Computed values

Formula	Symmetry	Functional	Result	observed
Y2Hf2Rh3	R-3m	PBEsol+DMFT	Sommerfeld parameter γ 10.815 mJ/(mol K²)	-
Ba3Sn4Bi	I4/mcm	r²SCAN	E_above_hull 25 meV atom⁻¹; cohesive energy (E_coh) 3.45 eV per atom; density of states at the Fermi level 0.58 per eV per atom; Sommerfeld parameter γ from the bare DOS at EF 10.96 mJ/(mol K²); D_calc 6.27 g cm⁻³; formation enthalpy with spin-orbit coupling -0.787 eV per atom	-
tetragonal Rb₄Ca₃H₁₀	#139	r²SCAN	heat capacity at constant volume (50 K) 95 J/(mol K); heat capacity at constant volume (100 K) 155 J/(mol K); heat capacity at constant volume (200 K) 235 J/(mol K); heat capacity at constant volume (298 K) 287 J/(mol K); heat capacity at constant volume (600 K) 367 J/(mol K); heat capacity at constant volume (1000 K) 400 J/(mol K)	-
monoclinic Ru₅NiSi₆	#12	PBEsol+DMFT	Sommerfeld parameter γ 16.30 mJ/(mol K²)	-
tetragonal La₂MoC₂	#136	r²SCAN	E_above_hull 0.0 meV atom⁻¹; cohesive energy (E_coh) 6.01 eV per atom; density of states at the Fermi level 0.49 per eV per atom; Sommerfeld parameter γ from the bare DOS at EF 5.75 mJ/(mol K²); D_calc 7.25 g cm⁻³	-
trigonal Rb₃NaPb₂F₉	#164	r²SCAN	E_above_hull 60 meV atom⁻¹; cohesive energy (E_coh) 3.80 eV per atom; density of states at the Fermi level 0.23 per eV per atom; Sommerfeld parameter γ from the bare DOS at EF 8.0 mJ/(mol K²); D_calc 5.00 g cm⁻³; formation enthalpy with spin-orbit coupling -2.628 eV per atom	-
Co3Pd	P-6m2	PBEsol+DMFT	Sommerfeld parameter γ 85.52 mJ/(mol K²)	-
rhombohedral Ni₃Sn₂Se₂	#166	r²SCAN	E_above_hull 67 meV atom⁻¹; cohesive energy (E_coh) 3.91 eV per atom; density of states at the Fermi level 0.52 per eV per atom; Sommerfeld parameter γ from the bare DOS at EF 8.68 mJ/(mol K²); D_calc 7.80 g cm⁻³; formation enthalpy with spin-orbit coupling -0.258 eV per atom	-
FeVMoO7	P-1	harmonic phonons in HSE06 (as a correction to r2SCAN's, with PBEsol+U's Born charges)	vibrational contribution to the entropy at T = 298 K at the HSE06 level 202 J/(mol K); harmonic vibrational specific heat Cv at T = 298 K calculated with HSE06 182 J/(mol K); high-to-low edge ratio of the lowest-lying vibrational band gap with the HSE06 hybrid functional (1 for a gapless spectrum) 1.04; highest Γ-point phonon frequency without LO-TO splitting (HSE06) 1042 cm-1; wavenumber of the largest imaginary mode at the HSE06 level (written as negative, 0 if absent) 0 cm-1; lowest zone-center optical phonon frequency (HSE06, imaginary shown as negative) 58 cm-1	highest zone-centre phonon 979 cm⁻¹ (powder, FT-Raman spectroscopy)
monoclinic AgCd₂GaSe₂S₂	#8	r2SCAN+rVV10	heat capacity at constant volume (50 K) 77.6 J/(mol K); heat capacity at constant volume (100 K) 132.8 J/(mol K); heat capacity at constant volume (200 K) 176.0 J/(mol K); heat capacity at constant volume (298 K) 188.0 J/(mol K); heat capacity at constant volume (600 K) 196.8 J/(mol K); heat capacity at constant volume (1000 K) 198.4 J/(mol K)	-
orthorhombic Zr₅Fe₆Al	#71	r²SCAN	E_above_hull 196 meV atom⁻¹; cohesive energy (E_coh) 5.06 eV per atom; density of states at the Fermi level 0.78 per eV per atom; Sommerfeld parameter γ from the bare DOS at EF 22.2 mJ/(mol K²); D_calc 6.92 g cm⁻³	-
tetragonal Ce₃Re₂N₆	#139	r²SCAN	E_above_hull 53 meV atom⁻¹; cohesive energy (E_coh) 6.22 eV per atom; density of states at the Fermi level 1.00 per eV per atom; Sommerfeld parameter γ from the bare DOS at EF 25.9 mJ/(mol K²); D_calc 9.95 g cm⁻³; formation enthalpy with spin-orbit coupling -1.148 eV per atom	-